r2SCAN meta-GGA gives Cu2Sb [P4/nmm] a net magnetization of 0.0 μB per atom. DFT (PBE) gives antifluorite K2Se [Fm-3m] a V/N of 39 A^3/atom. Experimentally, K2Se (Fm-3m) has a volume of 37.69 Å³/atom (diffraction). SevenNet-l3i5 (machine-learned potential) gives Sb3AlAs4 [Pmm2] a V/N of 25 A^3/atom. Boltzmann equation in r2SCAN gives Ra2TiO4 [C2/m] (temperature: 300) a r2SCAN BTE lattice thermal conductivity at 300 K, averaged over x, y and z of 1.31 W/mK. r2SCAN meta-GGA predicts that Ti6Sn2N [P-3m1] has a mass per unit volume of 6.17 g/cm³, an energy relative to competing phases of -14 meV per atom, a cohesive energy per atom of 5.14 eV per atom and a Fermi-level density of states of 0.78 per eV per atom. r2SCAN+U gives KHfTi2O6 [P21] a mass per unit volume of 5.96 g/cm³ and an energy relative to competing phases of 82 meV per atom. HSE06 hybrid DFT predicts that PbSe [Cmcm] has a calculated band gap of 1.3 eV. When PbSe (Fm-3m) is measured, the band gap is 0.28 eV (300 K). r2SCANh predicts that Tl3AsO4 [I-42m] has a V/N of 20 A^3/atom.